crystal; symmetry; system; method; remark; result; observed
rhombohedral RhF₃; R-3c; -; r²SCAN; -; average volume per atom 11.7 Å^3/atom; volume = 11.64 Å³/atom (diffraction)
rhombohedral Ru₃MnY₂; R-3m; -; r²SCAN; -; Fermi-level density of states 0.78 per eV per atom; -
Y3Be on amorphous HfSiO4; -; -; r²SCAN; a learned potential made the glass; work function of the separated electrode 2.91 eV; -
P6₃mc CdS(11-20)/P2/c ScTaO₄(010) heterojunction; -; -; r²SCAN+rVV10 with HSE06 band edges; -; "valence band offset ΔE_v (positive if lower in ScTaO₄) 1.78 eV; conduction band offset ΔE_c (positive if lower in ScTaO₄) -1.82 eV"; -
TbFe2Si2; I4/mmm; (001) surface, ending in half a plane of Tb over Si; r²SCAN; -; outward displacement of the outermost Tb atoms relative to the slab centre -0.25 Å; -
rhombohedral KFrI₂; R-3m; -; r²SCAN; -; "lowest optical phonon frequency at Γ (imaginary shown as negative) 45.50 cm^-1; average ε_∞ 2.737; n_∞ (orientational average) 1.655; n_e − n_o 0.016"; -
triclinic ordered SrSnV₂W₀.₅Mo₀.₅O₁₁; P1; -; r²SCAN; -; average volume per atom 14.6 Å^3/atom; -
Pnma Cs₂S(001)/P-4m2 Si₃Ge(210) [diamond structure (310)] heterojunction; -; -; r²SCAN+rVV10 with HSE06 band edges; -; "valence band offset ΔE_v (positive if lower in Si₃Ge) -1.20 eV; conduction band offset ΔE_c (positive if lower in Si₃Ge) 1.19 eV"; -
orthorhombic UNa₃Se₄; Cmmm; -; r²SCAN+rVV10; -; "mean Bader atomic volume of sodium 9.5 Å3; mean Bader atomic volume of uranium 19.9 Å3; mean Bader atomic volume of selenium 38.3 Å3"; -
tetragonal Cr₂SrO₇; P4₂/nmc; -; r²SCAN+U; -; heat of formation -2.10 eV/atom; -
P6₃/mmc Ti(10-11) on I-42m Cu₂ZnSiTe₄(103); -; -; r²SCAN+rVV10; this method failed a lab check: work of separation; work of separation per unit area 2.65 J m-2; -
hexagonal PtIrLa; P-6m2; -; r²SCAN; -; "density of states at the Fermi energy including spin-orbit interaction 0.23 per eV per atom; SOC-corrected cohesive energy 6.00 eV/atom"; -
orthorhombic Na₂TeO₄; Pbcn; at a temperature of 300 K; r²SCAN; -; "median phonon group velocity (heat-carrying modes, minimum-κ direction) 1.9 km s⁻¹; median lifetime of the phonons responsible for heat conduction along the hardest heat-flow direction 2.4 ps"; -
amorphous Zn35In26Si26Hf13 oxide; -; -; r²SCAN+rVV10; "a learned potential made the glass; this method failed its lab check; its conductivities tend to be low"; "k_AF (T = 300 K) 0.670 W m⁻¹ K⁻¹; thermal diffusivity at room temperature 0.275 mm²/s"; -
orthorhombic In₆Zr₅Hf; Immm; (001) facet, 19.8 Å slab; r²SCAN+SOC; -; N(E) within ~0.2 eV of E_F 0.686 states/eV per atom; -
monoclinic CrZnF₅; P2₁/c; -; r²SCAN+U; -; "depth of the other spin channel's band edge below the valence band maximum 1.56 eV; opposite-spin conduction band edge above the CBM 1.11 eV"; -
orthorhombic PtNiHf₅Ti; Pmm2; -; PBEsol+DMFT; -; "maximum PM-phase persistent d-shell moment 0.258 Bohr magnetons; largest instantaneous d-electron local moment 1.629 Bohr magnetons; quasiparticle mass enhancement 1.078"; -
YZrAu4Zn2; P4/mmm; -; r²SCAN; -; "Drude plasma energy ħΩ_p 5.53 eV; rms band velocity at the Fermi level 6.65 ×10⁵ m/s; bulk resistivity × electron mean free path 11.6 ×10⁻¹⁶ Ω m²; lowest Drude plasma frequency 5.49 eV; highest plasma frequency ω_p in any direction 5.61 eV; resistivity scaling figure of merit ρλ for the best axis 11.4 ×10⁻¹⁶ Ω m²"; -
orthorhombic BiSeBr; Pnma; at a temperature of 300 K; r²SCAN+rVV10; -; "wavenumber below which modes carry 50% of the heat in a polycrystal with 100 nm grains 32 cm^-1; wavenumber below which modes carry 90% of the heat in a polycrystal with 100 nm grains 90 cm^-1"; -
monoclinic CuLa₈Si₂; C2/m; -; r²SCAN; -; "elastic stiffness constant C11 53.0 GPa; elastic stiffness constant C12 27.3 GPa; elastic stiffness constant C13 24.8 GPa; elastic stiffness constant C22 74.5 GPa; elastic stiffness constant C23 37.0 GPa; elastic stiffness constant C33 47.6 GPa"; -
trigonal MgS₂O₆F₂; P-3; -; r²SCAN+rVV10 shifted to the HSE06 gap; -; "n_⊥c (λ = 589 nm) 1.53; refractive index n in the crystallographic c direction at λ = 589 nm 1.47"; -
PuBr3-type DyCl₃; -; (001) facet, Cl termination above DyCl; r²SCAN+rVV10; 4f levels left out; directionally averaged tensile surface stress 0.9 N/m; -
orthorhombic PtGe₂; Pnnm; Ag substituting for Pt, 1/8 substitution; GGA-PBEsol; -; "cell length a 5.785 Å; b-axis length 6.227 Å; lattice constant c 2.936 Å; average bond length at the dopant site (6 nearest neighbors) 2.591 Å; atomic volume change ΔΩ/Ω_0 0.989 %"; -
orthorhombic CaZrO3; Pnma; -; r²SCAN; -; "elastic stiffness constant C44 84.7 GPa; elastic stiffness constant C55 97.9 GPa; elastic stiffness constant C66 96.2 GPa"; -
rhombohedral Ni₅PtFe; R3m; -; MACE-MPA-0 (machine-learned potential); -; "C44 74.27 GPa; Voigt-Reuss-Hill Poisson ratio ν_VRH 0.316"; -
YbSn; P4/mmm; -; r²SCAN; -; "interband contribution to ε_2 at 3 eV 12; interband contribution to ε_2 at 5 eV 6.7"; -
hexagonal CuHf₂C; P6₃/mmc; -; SevenNet-l3i5 (machine-learned potential); -; lowest optical phonon frequency at Γ (imaginary shown as negative) 46.29 cm^-1; -
orthorhombic CuLaCaSe₂S; Cmcm; conduction-band electrons; HSE06+SOC; -; "(S²σ/τ)_max at room temperature 4.1 ×10¹⁰ W/(m K² s); (S²σ/τ)_max at T = 600 K 11 ×10¹⁰ W/(m K² s); (S²σ/τ)_max at T = 900 K 20 ×10¹⁰ W/(m K² s)"; -
C8H7I2NS2; Pna21; -; r²SCAN+rVV10; -; "distance to the convex hull 183 meV per atom; crystal binding energy relative to isolated atoms 4.61 eV/atom; mass density 2.49 g/cc; DFT+SOC formation energy -0.017 eV/atom"; -
monoclinic ZrO2; P21/c; F on O's site next to interstitial F; HSE; "F_O–F_i can rearrange into a lower defect; F_i can rearrange into a lower defect"; "binding energy of the complex for E_F at midgap (positive if bound) 0.66 eV; binding energy of the complex for E_F at the CBM (positive if bound) 0.61 eV"; -
AlPS4; P222; (001) surface, ending in 2 S over AlP and 2 S; r²SCAN+rVV10; -; "mean E_surf 0.11 J m-2; mean direction-averaged surface stress (tensile positive) 0.1 N/m"; -
Ag2CdZn3Ga2S8; P1; Sr on Ag's site, site 1a at 0.49 0.32 0.52, in the growth that favours it most; r²SCAN with HSE06 band edges; -; "defect formation energy at the valence band maximum (q = +1) 0.00 eV; defect formation energy at the valence band maximum (q = 0) 2.63 eV; defect formation energy at the valence band maximum (q = -1) 5.70 eV"; -